Simulation summary

| Compound | Space group | System | Functional | Remark | Result | experiment |
|---|---|---|---|---|---|---|
| HfZrO₂Se₂ | R3, #146 | - | DFT (r2SCAN) | - | energy of formation -2.62 eV/atom | - |
| SrFe₂P₂ | I4/mmm, #139 | - | DFT (r2SCAN) | - | largest atomic moment 2.43 μB; magnetisation 0.00 T; size of the spin polarisation at Fermi level 0.0 %; lead of parallel spins over the best other order -168.6 meV per magnetic atom | - |
| AgVO₃ | R3c, #161 | - | hybrid DFT (HSE06) | - | calculated band gap 2.90 eV | - |
| CsCl-type LuIr | - | - | DFT (r2SCAN) | - | net moment 0.00 μB/atom | - |
| CsBiCl6 | Fm-3m | - | r2SCAN+rVV10 | - | volume 50.9 Å³/atom | - |
| InF3 | Fm-3m | - | DFT (r2SCAN) | - | calculated smallest direct gap 2.251 eV | InF3 (R-3c): band gap = 8.2 eV |
| Ba₂CaWO₆ | I4/m, #87 | - | r2SCAN+rVV10 | - | net moment 0.00 μB/atom | - |
| Ba₃P₁₄ | C2, #5 | - | r2SCAN+rVV10 | - | density 2.99 g/cm³; cohesive energy 3.83 eV/atom | - |
| CdHgTe₂ | P3m1, #156 | - | RPBE | - | volume 37.2 Å³/atom | - |
| La₃ScO₆ | P2₁/c, #14 | - | hybrid DFT (HSE06) | - | net moment 0.00 μB/atom | - |
| SrMo2O4 | P21/m | - | r2SCAN+U | - | energy of formation -2.31 eV/atom | - |
| Ga2AlP2N | I-4m2 | - | DFT (LDA) | without LO-TO splitting | top optical phonon 531 cm-1 | - |
| Au₂CuIn | P6̄m2, #187 | - | DFT (PBEsol) | - | bulk modulus 121 GPa | - |
| cubic diamond (C) | - | at 5 GPa | DFT (r2SCAN) | - | volume 5.6 Å³/atom | C (Fd-3m) at ambient pressure: volume = 5.67 Å³/atom (323 K, diffraction) |
| MoTeO₆ | R3̄, #148 | neutral O vacancy (V_O) | r2SCAN+U | - | change of the net moment by a vacancy 0.00 μB | - |
| Mg2GaTaO6 | R3 | - | DFT (r2SCAN) | - | volume 10.5 Å³/atom | - |